DFT-r2SCAN predicts that TaPt2 [Cmcm, orthorhombic] has an atomic volume of 16.1 Å³/atom. When it is measured, the volume is 15.90 Å³/atom (diffraction).

DFT-PBEsol gives sillimanite (Al2SiO5) [Pnma, orthorhombic] (-1% uniaxial strain along [001]) an effective mass of electrons of 0.42 m0.

Boltzmann equation in PET-OMAD (on a structure that the potential relaxed and DFT didn't) gives Zr2SnO6 [P-31m, trigonal] (temperature: 300) a MLIP-BTE mean free path Λ50 at 50% thermal conductivity accumulation at room temperature of 29.6 nm.

DFT-PBE gives MnFe2IrPt2 [P4/mmm, tetragonal] a crystal density of 14.88 g cm⁻³, a ΔE vs. competing phases of -16 meV per atom, an E_coh of 5.62 eV atom⁻¹ and an electronic density of states at the Fermi level N(EF) of 0.58 per eV per atom.

DFT-r2SCAN gives UTa2B6 [P6/mmm, hexagonal] a bulk modulus B of 271 GPa.

DFT-r2SCAN predicts that Rb2PdH2 [Fdd2, orthorhombic] has a crystal density of 3.39 g cm⁻³ and an E_coh of 2.32 eV atom⁻¹.

DFT (LDA) gives fcc lanthanum a DOS near EF (about ±0.2 eV) of 1.834 states/eV per atom and a mean Fermi speed of 4.524 10⁵ m/s.

DFT-r2SCAN predicts that Zr2Si3 [Pmmn, orthorhombic] has a computed energy gap of 0.00 eV.